Task: estimate the DFT-r2SCAN result for a neutral zinc vacancy defect (Vac_Zn) in orthorhombic perovskite ZnGeO3 (Zn-rich limit).
Answer: defect formation energy 6.2 eV

Task: estimate the HSE06 with spin–orbit coupling result for negative charge carriers (e⁻) in Ba3Si4 (P4_2/mnm).
Answer: Seebeck coefficient at 300 K (doping 1e+18 per cm³) -427 μV/K, Seebeck coefficient at 300 K (doping 1e+19 per cm³) -236 μV/K, Seebeck coefficient at 300 K (doping 1e+20 per cm³) -84 μV/K and Seebeck coefficient at 300 K (doping 1e+21 per cm³) -52 μV/K

Q: What does DFT-r2SCAN give for Y2RhIrAl4 (Amm2)?
A: The unscreened plasma energy of free electrons is 4.01 eV, the least unscreened plasma energy over polarisations is 3.43 eV, the lowest plasmon is 15.70 eV, the plasmonic quality −ε1/ε2 at 633 nm is 0.20, the sunlight absorbed by an opaque piece is 43 % and the daylight through a 10 nm film is 31 %.

Task: estimate the r2SCAN+rVV10 result for C8H10BrN3O2 (Cc).
Answer: volume 10 Å³ per atom
Measurements on it find a volume of 9.86 Å³/atom (100 K, diffraction).

Q: What does DFT-r2SCAN give for LaScIn (P4/nmm)?
A: The energy of formation is -0.4 eV per atom.

Q: What does DFT-r2SCAN give for TaSi2N4 (P-6m2)?
A: The volume is 12 Å³ per atom.

Q: What does r2SCAN+U+rVV10 give for Na2CuMnI6 (R3)?
A: The quadrupole coupling size (Mn) is 3.56 MHz and the highest NQR line (Mn) is 1.07 MHz.

Q: What does DFT-r2SCAN give for Zn2MnPd2O8 (C2/m) (calculated at 300 K)?
A: The median free path (heat carriers) is 95 nm, the median speed (heat carriers) is 3.6 km/s and the median lifetime (heat carriers) is 23 ps.

Q: What does r2SCAN+U give for Na3V(BO3)(PO4) (P2_1/m)?
A: The energy above hull is 20 meV/atom and the density is 3.01 g/cm³.

Task: estimate the DFT-r2SCAN result for La2IrPt3Si4 (P-4m2).
Answer: states at the Fermi level per eV per atom of its element (La 5d) 0.73, states at the Fermi level per eV per atom of its element (La 4f) 0.093, states at the Fermi level per eV per atom of its element (Ir 5d) 0.93, states at the Fermi level per eV per atom of its element (Pt 5d) 0.32 and states at the Fermi level per eV per atom of its element (Si 3p) 0.34

Q: What does DFT-r2SCAN give for BaPtGa (P2_13)?
A: The density is 8.24 g/cm³, the energy above competing phases is -94 meV/atom, the cohesive energy is 4.43 eV/atom and the states at Fermi level is 0.63 per eV per atom.

Q: What does DFT-r2SCAN give for Na2CdCl4 (Pbam)?
A: The strongest infrared line is 157 cm-1, the strongest infrared line's intensity is 296 km/mol, the total infrared intensity is 925 km/mol and the highest polar longitudinal frequency is 257 cm-1.

Task: estimate the DFT-r2SCAN result for Cr2RhIr (Pmm2).
Answer: resistivity times mean free path along worst axis 18.5 ×10⁻¹⁶ Ω m²

Q: What does r2SCAN+rVV10 give for K2TlSeS (P21/m)?
A: The permittivity at 633 nm (ε1) is 3.6 and the permittivity at 633 nm (ε2) is 0.78.

Task: estimate the DFT-HSE06 result for Pb4ZnSe5 (R-3m).
Answer: density 7.920 g/cm³, mean distance to the nearest neighbour 2.974 Å, lattice constant a 4.232 Å, lattice constant c 52.27 Å and mean distance from the Zn site to its 6 nearest neighbours 2.793 Å

Q: What does r2SCAN+rVV10 and r2SCAN give for SrBi2Ta2O9 (Cmc21)?
A: The strongest infrared line is 605 cm-1, the strongest infrared line's intensity is 2908 km/mol, the total infrared intensity is 21925 km/mol and the highest polar longitudinal frequency is 950 cm-1.